Calculated properties

Calculations on C2NaO2 (P2_1/c) with r2SCAN meta-GGA yield a length of lattice vector a of 3.473 angstrom, a b-axis length of 6.792 angstrom and a unit cell dimension c of 10.27 angstrom. When C2NaO2 (P21/c) is measured, a = 3.493, b = 6.815, c = 10.352 Å (295 K, X-ray powder diffraction, on the paper's own axes).

With DFT (PBEsol), we obtain for PuGe2 (C2/c) (+2.25% uniaxial strain along [001]) (remark: doubtful: the cells may differ in a second way, such as a distortion that only some of them made, so their differences needn't come from the stated change) a length of lattice vector a of 5.579 angstrom, a b-axis length of 5.571 angstrom, a density of 10.48 g/cm3, a mean nearest-neighbour (NN) spacing of 2.631 angstrom, a shortest Ge–neighbor distance in the first coordination shell of 2.434 angstrom and a maximum distance from Ge to its first-shell neighbors of 2.543 angstrom. When unstrained PuGe2 (ThSi2 type, I41/amd) is measured, the density is 10.98 g/cm³ (X-ray).

Calculations on InN2Sc (P-4m2) with r2SCAN meta-GGA yield a length of lattice vector a of 3.507 angstrom and a unit cell dimension c of 4.869 angstrom.

Calculations on a Nb_W center in disodium tungstate (I4_1/amd) (1 in 4) with r2SCAN meta-GGA yield a length of lattice vector a of 6.437 angstrom, a unit cell dimension c of 9.124 angstrom, an average of the 4 shortest interatomic distances from the doping site of 1.855 angstrom and a volume change per atom of 0.928 %.